| Formula | Space group | Case | Theory | Remark | Sommerfeld parameter γ [mJ/(mol K²)] | experiment |
|---|---|---|---|---|---|---|
| Mo2GaC MAX phase | P63/mmc | - | PBEsol+DMFT | - | 6.036 | - |
| rhombohedral Zr2IrRu3 | R-3m | +0.75% isotropic strain within the (0001) plane | PBEsol+DMFT | - | 23.670 | - |
| monoclinic V2InO6 | C2/m | (001) plane strained biaxially by +2.25%, remaining dimensions unchanged | PBEsol+DMFT | - | 19.737 | - |
| trigonal IrCo3Ni2 (11-20) | P3m1 | t_film = 3.8 Å | PBEsol+DMFT | - | 168.66 | - |
| rhombohedral ordered Zr0.5Ti0.5As (11-20) | R3m | t_film = 7.3 Å | PBEsol+DMFT | - | 4.010 | - |
| cubic Ti3PbB | Pm-3m | - | PBEsol+DMFT | - | 11.845 | - |
| TaNbP2 | Pc | (010) surface, 4.7 Å film | PBEsol+DMFT | - | 2.312 | - |
| L12 Ni3In | - | - | PBEsol+DMFT | - | 26.688 | Ni3In (P63/mmc): Sommerfeld coefficient = 51.6 mJ/(mol K²) (with the phonons' share taken from Ni₃Sn, at a low temperature, from the heat capacity, on a sintered polycrystal) |
| V2Al3 | C2/m | - | PBEsol+DMFT | - | 5.530 | - |
| hexagonal vanadium digermanide (VGe2) | P6222 | - | PBEsol+DMFT | - | 8.226 | - |
| tetragonal Ni3Pt4Cu | P4/mmm | +2% strain applied along the [001] axis | PBEsol+DMFT | - | 54.176 | - |
| WRu8 | I4/mmm | - | PBEsol+DMFT | - | 26.973 | - |
| IrCo4Ni2 | R3m | - | PBEsol+DMFT | - | 101.29 | - |
| orthorhombic MnAl2Ge (001) | Cmcm | t_film = 11.8 Å | PBEsol+DMFT | - | 10.552 | - |
| tetragonal Hf3NbCN2 (100) | I4mm | t_film = 4.5 Å | PBEsol+DMFT | - | 9.219 | - |
| hexagonal LaPdSn | P-62m | uniaxial ε_[11-20] = +4.5%, ε_⊥ = 0 | PBEsol+DMFT | - | 2.304 | - |
| orthorhombic TaNiB | Cmcm | at p = 8 GPa | PBEsol+DMFT | - | 2.913 | - |
| VCoAs | - | film with its surfaces parallel to the (110) planes, film thickness ~8 Å, plane indexed on the ordered lattice, Fe replacing the outermost Co atoms | PBEsol+DMFT | - | 13.488 | - |
| rhombohedral NbV2S6 | R-3 | - | PBEsol+DMFT | - | 31.941 | - |
| α-molybdenum diboride (MoB2) | - | - | PBEsol+DMFT | - | 4.131 | MoB2 (phase not stated): Sommerfeld coefficient = 3.39 mJ/(mol K²) |
| orthorhombic ZrMoWN3 | Imm2 | - | PBEsol+DMFT | - | 6.996 | - |
| tetragonal dimolybdenum phosphide (Mo2P) | I4/mcm | - | PBEsol+DMFT | - | 5.976 | - |
| tetragonal SrFeGe | P4/nmm | - | PBEsol+DMFT | not the ground state | 26.073 | - |
| rhombohedral LaAuNiZn | R3m | - | PBEsol+DMFT | - | 6.368 | - |